Computed values

DFT-r2SCAN predicts that VPdAl2 (P4/mmm) has an atomic volume of 14.5 Å3/atom.
DFT-r2SCAN predicts that YNbO4 (C2/m) has an atomic volume of 15.3 Å3/atom. When YNbO4 (C2/c) is measured, the volume is 12.36 Å³/atom (diffraction).
DFT-r2SCAN predicts that SmPdAs (P63mc) has an atomic volume of 20.8 Å3/atom.
DFT-r2SCAN gives CaAuP (Cmcm) an atomic volume of 20.8 Å3/atom. Experimentally, CaAuP (P63/mmc) has a volume of 20.47 Å³/atom (diffraction).
DFT-r2SCAN gives Ru5Al4Sn (P4/mmm) an atomic volume of 13.9 Å3/atom.
DFT-r2SCAN gives Zr7SiO16 (P1) an atomic volume of 11.4 Å3/atom.
DFT-r2SCAN gives LaRuIr2Al4 (R-3m) an atomic volume of 17.4 Å3/atom.
WC gives rock-salt HfN (Fm-3m) (-1.2% uniaxial strain along [111]) an atomic volume of 11.4 Å3/atom. In experiments on unstrained HfN (Fm-3m), the volume is 11.53 Å³/atom (diffraction).
DFT-r2SCAN gives ZrNb3C4 (Pm-3m) an atomic volume of 11.6 Å3/atom.
DFT-r2SCAN gives Li2AgBrCl2 (Cmc21) an atomic volume of 23.5 Å3/atom.
PET-OMAD-S (machine-learned potential) gives Ga3Al5PAs7 (Pm) an atomic volume of 22.5 Å3/atom.
DFT-r2SCAN gives Ca2Te3O8 (C2/c) an atomic volume of 18.6 Å3/atom.
DFT-r2SCAN gives CaIrP (P213) an atomic volume of 19.7 Å3/atom.
DFT-r2SCAN predicts that CaLaON (Pmma) has an atomic volume of 19.1 Å3/atom.
DFT-PBEsol gives AuAlS2 (C2/m) an atomic volume of 19.1 Å3/atom.
DFT-r2SCAN gives K2PdO2 (Cmc21) an atomic volume of 16.5 Å3/atom.